Calculated properties

Na2CuAuBr6 in Cm
functional: r2SCAN+rVV10
density: 4.44 g/cm³
energy above competing phases: 97 meV/atom
cohesive energy: 2.70 eV/atom

AgMn3O6 in P2/m
functional: r2SCAN+U
density: 4.43 g/cm³
energy above competing phases: 78 meV/atom

BePtSi in F-43m
functional: DFT (r2SCAN)
share of sunlight that a flat surface absorbs: 16 %
plasmonic quality −ε1/ε2 at 532 nm: 3.44
reflectance at 532 nm: 85 %
transmittance of daylight through a film 10 nm thick: 50 %
contrast of the reflectance between polarisations at 532 nm: 0 points

GdS in Fm-3m
functional: DFT (r2SCAN)
net moment: 0.00 μB/atom

SrF2 in Fm-3m, in the BaF2 lattice
functional: DFT-PBEsol
lowest optical phonon at the zone centre (negative if imaginary): 111.0 cm⁻¹
mean electronic relative permittivity: 2.155
long-wavelength refractive index (mean over directions): 1.468
birefringence (extraordinary less ordinary index): 0.000
observed: unstrained SrF2 (Fm-3m): electronic permittivity 2.08 (square of refractive index, labelled sodium D line), refractive index 1.435 (at 750 nm)

Cs3B12H12Br in R-3m
functional: derived from r2SCAN and from the RPA on formation and cohesion (on PBE's orbitals)
correction by the RPA to the formation energy: 0.02 eV per atom

Mg2K2SbP in Imma
functional: DFT-PBEsol
remark: doubtful
hole mass (harmonic mean over directions): 0.624 m_e

YbCu2Si2 in I4/mmm
functional: phonons alone in r2SCAN, at 300 K
mean free path of electrons at 300 K in r2SCAN: 15.8 nm

ScCaO2Cl in C2/m
functional: hybrid DFT (HSE06)
net moment: 0.00 μB/atom

Cu3Fr2O4 in R-3m
functional: DFT (r2SCAN)
remark: the magnetic order is undecided
net moment: 0.33 μB/atom

TaVC2 in P-6m2
functional: DFT-PBEsol
density of states within about 0.2 eV of the Fermi level: 0.549 states/eV per atom
mean Fermi velocity: 4.608 10⁵ m/s
Drude plasma energy (mean over directions): 5.469 eV
Drude plasma energy (in the basal plane): 4.688 eV
Drude plasma energy (along c): 6.767 eV
resistivity times mean free path, ρλ (mean over directions): 8.470 10⁻¹⁶ Ω m²

NbHfC2 in P4/nmm, superlattice with 2/2 periodicity
functional: PET-OMAD-S (machine-learned potential)
energy of formation: -0.84 eV/atom

ZnRa2As2 in Ibam, (100) face
functional: HSE06, with the vacuum from r2SCAN+rVV10
surface ionisation energy by HSE06: 2.68 eV
surface electron affinity by HSE06: 1.44 eV

CsCl-type YAu
functional: DFT-PBEsol
volume: 22.4 Å³/atom
observed: volume 22.54 Å³/atom (diffraction)

W2Te3O15 in R-3c
functional: a learned potential, quasi-harmonic to first order, on a structure that the potential relaxed and DFT didn't
mean linear thermal expansion at 300 K by a learned potential: 6.9 10⁻⁶/K
mean linear thermal expansion from 300 to 1000 K by a learned potential: 8.5 10⁻⁶/K
mean Grüneisen parameter at 300 K by a learned potential: 0.67
thermal pressure coefficient at 300 K by a learned potential: 1.70 MPa/K
thermal expansion along a at 300 K by a learned potential: 9.5 10⁻⁶/K
thermal expansion along b at 300 K by a learned potential: 9.5 10⁻⁶/K

VAg2LiO4 in P-42c
functional: r2SCAN+rVV10
volume: 12.8 Å³/atom